Computed values

Formula; Space group; Case; measured; Theory; Remark; Result
hexagonal LaLiSi; No. 194; -; -; DFT-PBEsol; -; lowest optical phonon at the zone centre (negative if imaginary) -95.76 cm⁻¹
rhombohedral LaY; No. 166; -; -; DFT-r2SCAN; -; "magnetisation 0.00 T; size of the spin polarisation at Fermi level 0.0 %"
HgS2O7; P21/c; -; -; DFT-r2SCAN; -; "density 4.44 g/cm³; energy above competing phases -26 meV/atom; cohesive energy 3.78 eV/atom"
alpha-Zn3P2; P42/nmc; -; -; DFT-r2SCAN; -; net magnetic moment 0.00 μB/atom
monoclinic NaMg4AlP4; No. 12; gap: HSE06, wavelength: 589, thickness: 500; -; DFT-r2SCAN; -; computed Kane energy of the transition across the least direct gap 0.07 eV
BeCdSSe; P3m1; -; -; optB86b-vdW; without LO-TO splitting; highest zone-center phonon frequency 506 cm-1
tetragonal KRh2S2; No. 139; -; -; DFT-PBE; -; formation energy -0.50 eV/atom
rhombohedral InAlN2; No. 166; +1% equibiaxial strain in (0001); -; DFT-PBEsol; -; bulk modulus 200 GPa
orthorhombic LiEuBrCl2; No. 62; -; -; DFT-r2SCAN; the magnetic order is undecided; net magnetic moment 1.40 μB/atom
ScTi3Be2Si4; Cm; -; -; a learned potential, on a structure that the potential relaxed and DFT didn't; -; "volume by a learned potential, on a structure that it relaxed and DFT didn't 13.83 Å³ per atom; formation energy by a learned potential, on a structure that it relaxed and DFT didn't -0.583 eV per atom; energy above rivals by a learned potential, on a structure that it relaxed and DFT didn't 40 meV per atom"
trigonal Na2CuClBr2; No. 156; -; -; DFT-PBE; -; hole mass (harmonic mean over directions) 2.366 m_e
rhombohedral tetraaluminium tricarbide; No. 166; P = 20 GPa; -; DFT-PBEsol; -; "elastic constant C13 99.39 GPa; elastic constant C33 495.9 GPa; elastic constant C44 112.6 GPa; Poisson's ratio (Hill average) 0.271; longitudinal speed of sound in a polycrystal 11.19 km/s; transverse speed of sound in a polycrystal 6.273 km/s"
rhombohedral ZnInAsTe; No. 160; -; -; r2SCAN+rVV10; -; "density 5.64 g/cm³; cohesive energy 2.91 eV/atom"
orthorhombic CeIrGe2; No. 63; -; -; DFT-r2SCAN; -; computed band gap 0.00 eV
monoclinic UTa4Si3; No. 12; -; -; DFT-PBE; -; computed band gap 0.00 eV
cubic cadmium monoxide; No. 225; P = 4 GPa; CdO (Fm-3m) at ambient pressure: volume = 12.95 Å³/atom (diffraction); DFT-PBEsol; -; volume 12.6 Å³/atom
ZrW2; Fd-3m; -1.2% biaxial strain in the (001) plane; -; DFT-PBE; -; lowest optical phonon at the zone centre (negative if imaginary) 133.4 cm⁻¹
AlB2-type plutonium diboride; -; -; -; DFT-PBE; -; net magnetic moment 0.00 μB/atom
tetragonal LaIrGe; No. 109; element: Ge; -; a learned potential, harmonic, on a structure that the potential relaxed and DFT didn't; -; "lowest optical phonon at Γ (negative if imaginary) by a learned potential 42 cm⁻¹; highest phonon at Γ without the LO shift by a learned potential 249 cm⁻¹; lowest phonon among the waves that double the cell (negative if imaginary) by a learned potential 27 cm⁻¹; most imaginary phonon (negative, or 0 if there is none) by a learned potential 0 cm⁻¹; top of the phonon spectrum by a learned potential 250 cm⁻¹; mean phonon frequency by a learned potential 123 cm⁻¹"
tetragonal Sr3CaMn2FeO10; No. 107; -; -; DFT-r2SCAN; the magnetic order is undecided; net magnetic moment 0.14 μB/atom
niobium-doped MoS2 with a dopant concentration of 10^19.5 cm⁻³, grown at 700 °C and anion share 0.85; -; -; -; VASP (PBEsol); -; "log10 of the holes per cm³ 19.04; log10 of the solubility per cm³ 20.75; supersaturation -0.655 eV"
hexagonal SrPdZn; No. 194; -; -; DFT-r2SCAN; -; "density 6.02 g/cm³; cohesive energy 3.03 eV/atom; states at Fermi level 0.357 per eV per atom"
rock-salt zinc monoxide; -; -; ZnO (adamantine, P63mc): band gap = 3.3 eV (300 K); DFT-PBEsol; -; computed band gap 0.81 eV
NaCl-type lanthanum monoselenide; -; -; -; r2SCAN+rVV10; -; net magnetic moment 0.00 μB/atom